Calculated properties

r²SCAN run on trigonal LaHfSbO6 (P312), 600 K finished: frequency below which heat is carried (50%) = 58 cm-1, frequency below which heat is carried (90%) = 184 cm-1
r2SCAN+rVV10 run on rhombohedral Ca7Cd4Sb4Te5 (R-3m) finished: formation energy = -1.25 eV per atom
r²SCAN run on trigonal Al7C (P3) finished: formation energy = -0.01 eV per atom
HSE06 with spin–orbit coupling run on monoclinic Ca6Te5Se (C2/m), electron transport finished: highest power factor over relaxation time (300 K) = 10 ×10¹⁰ W/(m K² s), highest power factor over relaxation time (600 K) = 27 ×10¹⁰ W/(m K² s), highest power factor over relaxation time (900 K) = 45 ×10¹⁰ W/(m K² s)
r²SCAN run on Ag12Au3Sn (P4/mmm) finished: nearest neighbours (Ag–Au) = 2.89 Å, nearest neighbours (Ag–Ag) = 2.90 Å, nearest neighbours (Ag–Sn) = 2.93 Å
r²SCAN run on rhombohedral Y3ZrS6 (R-3) finished: mean field temperature = 50 K, magnon bandwidth = 50 meV
r2SCAN+rVV10, against HSE06's band edges run on monoclinic CsAgPSe3 (P21/c), Ag-site Pd (PdAg) finished: defect's deepest level, from the nearer band edge = 0.94 eV, defect's donor level, below the conduction-band bottom = 1.79 eV, dopant acceptor level above the valence-band top = 1.47 eV
r2SCAN with spin–orbit coupling run on orthorhombic RhAsS (Pca21), electron transport (remark: The undoped crystal's own electrons and holes change the coefficient by 10 μV/K or more up to 10¹⁸ per cm³ at 900 K, and the second set's often at heavier doping and lower temperature too. Those values hang on the gap, and on giving electrons and holes the same relaxation time. r2SCAN usually makes a gap too narrow. HSE06 gives these bands a gap of 1.83 eV) finished: Seebeck coefficient at 900 K (doping 1e+18 per cm³) = -768 μV/K, Seebeck coefficient at 900 K (doping 1e+19 per cm³) = -602 μV/K, Seebeck coefficient at 900 K (doping 1e+20 per cm³) = -406 μV/K, Seebeck coefficient at 900 K (doping 1e+21 per cm³) = -223 μV/K
r²SCAN run on hexagonal hafnium monosulfide (P63/mmc) finished: reflectance (450 nm) = 47 %, reflectance (550 nm) = 50 %, reflectance (633 nm) = 53 %, reflectance (650 nm) = 53 %
r²SCAN run on monoclinic terbium(III) oxide finished: volume = 14.0 Å³ per atom; vs observed: volume 14.19 Å³/atom (diffraction)
r²SCAN run on tetragonal strontium orthogermanate (I4/mmm), 300 K finished: lattice thermal conductivity (a) = 10 W/(m K), lattice thermal conductivity (b) = 10 W/(m K), lattice thermal conductivity (c) = 8.4 W/(m K)
r2SCAN with HSE06 band edges run on β-strontium cyanamide, vacant N site (VN), in the growth environment that most promotes this defect finished: formation energy with Fermi level in mid gap = 0.22 eV
HSE06+D3(BJ) run on monoclinic C2H3AgClN (P21/m) finished: volume = 13.7 Å³ per atom
r2SCAN+U run on orthorhombic vanadium dioxide (Pmma), neutral vacant O site (Va(O)), Wyckoff 2e, x = 0.25, y = 0, z = 0.95, oxygen-rich growth conditions finished: formation energy = 3.13 eV
r2SCAN shifted to the HSE06 gap run on Ce2PdS4 (Fdd2) finished: refractive index at long wavelengths = 4.74, electronic permittivity = 22.5, refractive index at 589 nm = 2.62, birefringence at long wavelengths = 0.992, birefringence at 589 nm = 0.262, onset of direct absorption at 1 per μm = 0.41 eV
optB88-vdW run on CsSc2F7 (Cmmm) finished: hole mass (harmonic mean over directions) = 2.844 m_e
r²SCAN run on orthorhombic Y4Au3Ga (Pmm2) finished: unscreened plasma energy of free electrons = 2.99 eV, least unscreened plasma energy over polarisations = 1.67 eV, lowest plasmon = 12.79 eV, plasmonic quality −ε1/ε2 at 633 nm = 0.40, sunlight absorbed by an opaque piece = 41 %, daylight through a 10 nm film = 36 %
r2SCAN+rVV10 run on BN(110) (F-43m)/monolayer SnS2 interface (remark: this method missed its lab check) finished: static permittivity of the film along the normal = 7.13
N12 run on orthorhombic AlB2P2As (Imm2) (remark: without LO-TO splitting) finished: highest zone-center phonon = 705 cm⁻¹
r2SCAN+rVV10 run on KLaGeS4 (P21), at 300 K finished: lattice thermal conductivity within one 100 nm grain (a) = 0.83 W/(m K), lattice thermal conductivity within one 100 nm grain (b) = 0.80 W/(m K), lattice thermal conductivity within one 100 nm grain (c) = 0.46 W/(m K)
r2SCAN with HSE06 band edges run on orthorhombic Zn2AlO2N (Cmc21), Zn-site Tm (TmZn), μi fixed by the host's decomposition phases finished: formation energy with Fermi level in mid gap = 0.68 eV
GAM run on Al7P3As4 (R3m) finished: hole mass (harmonic mean over directions) = 0.380 m_e
r²SCAN run on monoclinic Rh7In3 (C2/m) finished: mean Bader charge (Rh) = -0.33 e, mean Bader charge (In) = 0.76 e
r2SCAN+rVV10 run on monoclinic BaYAuSe3 (C2/m) finished: formation energy = -1.68 eV per atom
HSE run on hexagonal ZrMoN2 (P63/mmc) finished: calculated band gap = 0.00 eV
r²SCAN run on monoclinic Hf3Pd2Al4 (C2/m) finished: unscreened plasma energy of free electrons = 3.23 eV, least unscreened plasma energy over polarisations = 2.81 eV, lowest plasmon = 15.89 eV, sunlight absorbed by an opaque piece = 46 %, daylight through a 10 nm film = 27 %, width of hyperbolic range = 0.00 eV
r²SCAN run on hexagonal Nb4Al3 (P6/mmm) finished: calculated band gap = 0.00 eV
r²SCAN run on YScIn2N4 (P4mm) (remark: doubtful) finished: hole mass (harmonic mean over directions) = 0.752 m_e
SevenNet-l3i5 (machine-learned potential) run on orthorhombic Ti6Nb2VZn3 (Cmmm) finished: volume = 16.3 Å³ per atom
r2SCAN+rVV10 run on CdSi2As3I (Ama2), (010) surface finished: work function = 5.15 eV
GGA-PBEsol run on monoclinic Ra2SrCaBr8 (C2/m), uniaxial [010] strain of +1% finished: lowest optical phonon at the zone centre (negative if imaginary) = 21.65 cm⁻¹, mean electronic relative permittivity = 3.458, long-wavelength refractive index (mean over directions) = 1.860
r²SCAN run on tetragonal Ca2Pt3AuSi4 (P-4m2) finished: formation energy = -0.89 eV per atom